DFT results

MgTiRh4Zn2 (space group P4/mmm), P4/mmm order with 100% unlike pairs | PBEsol | theoretical bandgap 0.00 eV
RbLiTeO3·2H2O (space group P1) | r2SCAN | theoretical bandgap 4.36 eV
α-CuAlBr4 | HSE06 | theoretical bandgap 3.91 eV; vs observed: optical gap 4.39 eV (powder, diffuse reflectance onset)
Ca2 Mo1 N4 Zn1 (space group Pmn21, #31) | HSE06 | theoretical bandgap 3.35 eV
As4 Fe4 Hf1 Ti2 (space group Pm, #6) | HSE06 | theoretical bandgap 0.00 eV
Cl3 H1 Rb4 (space group Cmmm, #65) | HSE06 | theoretical bandgap 4.78 eV
Bi2 Ge1 O5 (space group Cmc21, #36) | HSE06 | theoretical bandgap 3.75 eV; vs observed: Bi2 Ge1 O5 (orthorhombic, Cmc21): optical gap 3.35 eV (powder, nanostructure, from absorption edge near 370 nm, nanosheet microflowers, UV-vis diffuse reflectance)
CaMg3(CO3)4 (space group R-3) | HSE06 | theoretical bandgap 7.10 eV
Sr2MgPd3Ge4 (space group P-4m2) | r2SCAN | theoretical bandgap 0.00 eV
C1 Mo1 N1 Nb1 (space group P21/m, #11), in the unit cell of TiNbCN | r2SCAN | theoretical bandgap 0.00 eV
Cd1 Cu2 Ge1 S1 Te3 (space group Cm, #8) | HSE06 | theoretical bandgap 0.84 eV
guanajuatite (Bi2Se3), (001) biaxial strain, ε = +1.5% | evGW0@r2SCAN (remark: doubtful: the step to a band edge, which was taken from another method's bands, may not hold here) | theoretical bandgap 1.39 eV; vs observed: unstrained Bi2Se3 (tetradymite, R-3m): band gap 0.27 eV (298 K)
Ga1 Mg2 Na1 S4 (space group I-42m, #121) | HSE06 | theoretical bandgap 4.18 eV
Al5 Ni1 Ru4(101) surface (space group P4/mmm, #123), t_film = 11.7 Å | HSE06 | theoretical bandgap 0.00 eV
Ag1 Ba1 Cd1 Ga1 Po4 (space group I-4, #82) | HSE06+D3 | theoretical bandgap 0.00 eV
NbSi6C3Ge4 (space group R3m) | GFN1-xTB (tight binding) | theoretical bandgap 0.00 eV
Bi1 La1 O6 Ti2 (space group I4mm, #107) | PBEsol | theoretical bandgap 0.00 eV
Pb3Ti2SnO9 (space group Cm), -4.5% uniaxial strain along [001], other dimensions held | AM05 | theoretical bandgap 2.17 eV
Cl2 F12 Pb7 (space group P-6, #174) | r2SCAN | theoretical bandgap 4.68 eV
Ca1 Y3 (space group P-6m2, #187) | r2SCAN | theoretical bandgap 0.00 eV
Al2 B2 Ga1 In1 Sb6 (space group P1, #1) | HSE06 | theoretical bandgap 0.47 eV
K2 Se6 Y2 Zr1 (space group C2/m, #12) | HSE06 | theoretical bandgap 2.20 eV
Ba3NpNb2O9 (space group P-3m1) | HSE06 | theoretical bandgap 0.00 eV
foordite (SnNb2O6), at the r²SCAN equilibrium geometry | G0W0 from r2SCAN | theoretical bandgap 3.07 eV; vs observed: optical gap 2.3 eV (powder, diffuse reflectance)